Computed values

In experiments on AlFe2B2 (Cmmm), a = 2.926, b = 11.028, c = 2.866 Å (powder X-ray diffraction, on the paper's own axes). DFT-r2SCAN predicts that AlFe2B2 (Cmmm) (remark: doubtful: two programs disagree under PBEsol) has a lattice constant b of 10.94 Å. r2SCAN+D3(BJ) gives C10H6As4O4 (Fmmm) a lattice constant b of 11.88 Å, a lattice constant c of 18.25 Å, a density of 2.302 g/cm³ and a mean distance to the nearest neighbour of 1.272 Å.